{"formula": "Ag2PdAlF6", "sg": "P-1", "xc": "r²SCAN", "energy above hull [meV/atom]": 60, "cohesive energy [eV/atom]": 4.06, "density [g/cm³]": 6.01}
{"formula": "Zn2P2Se6", "sg": "C2/m", "xc": "HSE", "computed band gap [eV]": 2.2}
{"formula": "Sc3Mn2RuGe3", "sg": "Amm2", "xc": "r²SCAN", "density [g/cm³]": 6.11}
{"formula": "C21H15FO", "sg": "C2", "xc": "HSE", "computed least direct gap [eV]": 3.15, "computed band gap with spin-orbit coupling [eV]": 3.13}
{"formula": "C11H14ClNO3S", "sg": "P-1", "xc": "r2SCAN+rVV10", "electron mass (at 29° from [110]) [m_e]": 4.6, "electron mass (at 4° from [1−10]) [m_e]": 7.8, "electron mass (at 2° from the normal to the ab plane) [m_e]": 47}
{"formula": "Li4SO3H4", "sg": "Pm", "xc": "HSE", "energy of formation [eV/atom]": -1.4}
{"formula": "La3YO4Br2I2", "sg": "I4mm", "xc": "SevenNet-l3i5+D3(BJ) (machine-learned potential)", "energy of formation [eV/atom]": -3.1}
{"formula": "Eu(SeO3)Cl", "sg": "Pnma", "xc": "r²SCAN", "net moment [μB/atom]": 0.0}
{"formula": "Ta2Rh3Pt3", "sg": "Pmmm", "xc": "r²SCAN", "colour CIELAB (L*)": 82, "colour CIELAB (a*)": 0.00, "colour CIELAB (b*)": 1, "colour CIELAB (C*)": 1}
{"formula": "MgZr2TaN4", "sg": "P2/m", "xc": "r²SCAN", "states at the Fermi level [per eV per atom]": 0.26}
{"formula": "Rb3Tb2YO6", "sg": "C2/m", "xc": "r²SCAN", "remark": "4f levels left out", "energy above hull [meV/atom]": 0.0, "density [g/cm³]": 6.10}
{"formula": "Hf2V3Ga", "sg": "R-3m", "xc": "r²SCAN", "reflectance (450 nm) [%]": 51, "reflectance (550 nm) [%]": 52, "reflectance (633 nm) [%]": 56, "reflectance (650 nm) [%]": 56}
{"formula": "P-3m1 MgI2(01-11) on Pnma SrCaSn(001)", "xc": "r2SCAN+rVV10", "work of separation [J/m²]": 0.58, "shortest distance across [Å]": 2.65, "interface dipole [eV]": 0.46}
{"formula": "C8H4As2", "sg": "P21/c", "case": "at 1.5 GPa", "xc": "rVV10", "density of states within about 0.4 eV of the Fermi level [states/eV per atom]": 0.040}
{"formula": "Ti4Ir7Si6", "sg": "Im-3m", "xc": "r²SCAN", "bulk modulus [GPa]": 236}
{"formula": "Ti2Ru3As2", "sg": "R3m", "xc": "r2SCAN with spin–orbit coupling", "remark": "The undoped crystal's own electrons and holes change the coefficient by 10 μV/K or more up to 10¹⁸ per cm³ at 600 K and up to 10¹⁹ at 900 K, and the second set's often at heavier doping and lower temperature too. Those values hang on the gap, and on giving electrons and holes the same relaxation time. r2SCAN usually makes a gap too narrow. HSE06 gives these bands a gap of 0.86 eV", "undoped conductivity over relaxation time (300 K) [×10¹⁸ per Ω m s]": 8.9e-05, "undoped conductivity over relaxation time (600 K) [×10¹⁸ per Ω m s]": 0.052, "undoped conductivity over relaxation time (900 K) [×10¹⁸ per Ω m s]": 0.61}
{"formula": "SiBr4", "sg": "I-43m", "case": "at 2 GPa", "xc": "rev-vdW-DF2", "hole mass (harmonic mean over directions) [m_e]": 1.086}
{"formula": "glassy Ge–As–Te (31 at.% Ge, 32 at.% As and 37 at.% Te)", "xc": "r2SCAN+rVV10", "remark": "a learned potential made the glass", "harmonic heat capacity (100 K) [J/(g K)]": 0.194, "harmonic heat capacity (150 K) [J/(g K)]": 0.227, "harmonic heat capacity (200 K) [J/(g K)]": 0.243, "harmonic heat capacity (250 K) [J/(g K)]": 0.251, "harmonic heat capacity (300 K) [J/(g K)]": 0.255, "harmonic heat capacity (400 K) [J/(g K)]": 0.260}
{"formula": "AgSnAsSe3", "sg": "P21/m", "xc": "r2SCAN+rVV10", "mean Bader basin volume (Ag) [Å³]": 19.0, "mean Bader basin volume (Sn) [Å³]": 23.4, "mean Bader basin volume (As) [Å³]": 18.9, "mean Bader basin volume (Se) [Å³]": 27.7}
{"formula": "YMnF6", "sg": "C2/c", "xc": "r2SCAN+U", "computed least direct gap [eV]": 2.72}
{"formula": "C6H6LiNO4", "sg": "P21/c", "xc": "r2SCAN+rVV10", "elastic constant (C46) [GPa]": 0.6}
{"formula": "beta-Si3N4", "sg": "P63/m", "case": "B at the Si position paired with Al at the Si position", "xc": "PBE0", "binding energy (positive if they attract) (Al_Si(0) + B_Si(0) → Al_Si–B_Si(0)) [eV]": 0.85, "binding energy (positive if they attract) (Al_Si(-1) + B_Si(0) → Al_Si–B_Si(-1)) [eV]": 0.39, "binding energy (positive if they attract) (Al_Si(-1) + B_Si(-1) → Al_Si–B_Si(-2)) [eV]": -0.56}
{"formula": "W4Te11SeO48", "sg": "P-1", "xc": "r2SCANh", "computed band gap with spin-orbit coupling [eV]": 3.12, "density [g/cm³]": 6.73, "energy above competing phases [meV/atom]": 42}
{"formula": "LiBeP", "sg": "P63mc", "xc": "r2SCAN+rVV10", "volume [Å³/atom]": 12, "experiment": "LiBeP (P4/nmm): volume 13.15 Å³/atom (diffraction)"}